Simulation summary

Ti2AlGe3 [Pmmn] / r²SCAN / net magnetic moment μ 0.00 Bohr magnetons per atom
silicon(IV) oxide [C2221] / r²SCAN shifted to the HSE06 gap / long-wavelength refractive index 1.45 / high-frequency dielectric constant 2.11 / n(589 nm) 1.46 / static electronic birefringence 0.004 / optical birefringence at 589 nm 0.004 / V-number 90 [observed: size of the birefringence 0.003 (α-tridymite, at 589 nm); SiO2 (amorphous): electronic permittivity 2.13 (293 K, square of refractive index); SiO2 (quartz, P3121): refractive index 1.553 (at 589.3 nm, 293 K)]
BaMgZn2 [Pnma] / r²SCAN / ε_2^inter(0.5 eV) 95 / ε_2^inter(0.75 eV) 60 / ε_2^inter(1 eV) 37 / ε_2^inter(1.25 eV) 26 / ε_2^inter(1.5 eV) 21 / ε_2^inter(2 eV) 14
Bi3SbTe6 [R-3m], at 300 K / r²SCAN+rVV10 / median mean free path Λ of thermal energy carriers 32 nm / median group velocity of heat-carrying phonons 1.3 km s⁻¹ / median phonon lifetime (heat-carrying modes) 23 ps
Ba3Ru2O9 [R-3c], at 300 K / r²SCAN / lattice thermal conductivity κ_L in the a direction 1.9 W/(m K) / b-direction phonon thermal conductivity k_ph 1.9 W/(m K) / c-axis lattice thermal conductivity 1.8 W/(m K)
ScRhCuSi [F-43m] / PBEsol / frequency of the lowest Γ-point optical mode (negative values denote imaginary frequencies) 102.4 cm^-1
LaScO3 [I4/mcm] / HSE06 / calculated E_g^dir 4.69 eV / calculated E_g^SOC 4.67 eV [observed: LaScO3 (Pnma): band gap 6.0 eV (onset of optical conductivity)]
RuCu8Al3 [P3m1], neutral Al vacancy defect (Vac_Al) (next to 5 Cu and 3 Ru), 48-atom cell, from the pure elements / HSE06 (remark: doubtful: it includes the strain energy of another functional's geometry) / E_f 2.35 eV
CaScLi2Ga2 [P-3m1], on the lattice of CaScCu2Ga2 / HSE06 / frequency of the lowest Γ-point optical mode (negative values denote imaginary frequencies) 112.3 cm^-1
Ti2TaCu6(11-20) [P6/mmm], 10.9 Å film / HSE06 (remark: doubtful: it includes the strain energy of another functional's geometry) / surface energy 2.20 J/m^2
ZnB4O7 [Cmcm] / the RPA on the bulk modulus (on r²SCAN's orbitals) / RPA bulk modulus 243.1 GPa
UTiNb2O10 [Fddd] / r²SCAN / E_form -3.10 eV/atom
Cd3Zn2TeSe4(010) [Imm2], terminated by CdTe over CdSe, from the bulk band edges / HSE06 / surface electron affinity (EA) 4.20 eV
Sr2Au5Al3 [Ibam] / r²SCAN / E_form -0.67 eV/atom
lithium ruthenate [C2/m] / r²SCAN / stiffness coefficient c44 65.3 GPa / stiffness coefficient c55 55.9 GPa / stiffness coefficient c66 100 GPa / stiffness coefficient c15 23.4 GPa / stiffness coefficient c25 -3.8 GPa / stiffness coefficient c35 16.1 GPa
dirubidium uranium hexafluoride [Immm] / r²SCAN+U shifted to the HSE06 gap / index of refraction along a at a wavelength of 589 nm 1.49 / refractive index along the b axis at 589 nm 1.49 / RI at 589 nm (along c) 1.51 [observed: Rb2UF6 (phase not stated): refractive index 1.487 (greatest principal value), refractive index 1.477 (middle principal value)]
Y5ZnTe4 [I4/m] / r²SCAN+rVV10 / worst-axis ρ_0λ 44.5 ×10⁻¹⁶ Ω m²
V6O5F19 [P1] / r²SCAN+U+rVV10 / mass density 3.48 g/cm^3
KHSeO3 [P-1] / r²SCAN / stiffness coefficient c24 -4.2 GPa / stiffness coefficient c25 0.9 GPa / stiffness coefficient c26 -3.1 GPa / stiffness coefficient c34 -0.3 GPa / stiffness coefficient c35 4.5 GPa / stiffness coefficient c36 0.4 GPa
TiTaVO6 [I41md] / r²SCAN+U / net magnetic moment μ 0.00 Bohr magnetons per atom
Ba2SrPbS4 [P2/m], on the lattice of Ba2SrCaS4 / PBEsol / calculated direct gap E_g,dir 2.355 eV
pyrochlore La2Ir2O7 / r²SCAN / average Bader volume of La 17.4 Å^3 / average Bader volume of Ir 13.0 Å^3 / average Bader volume of O 12.0 Å^3
CdZnSeTe [Cc] / PBEsol / frequency of the lowest Γ-point optical mode (negative values denote imaginary frequencies) 44.45 cm^-1
Sc2Rh5Ga [Pbam] / r²SCAN / E_form -0.82 eV/atom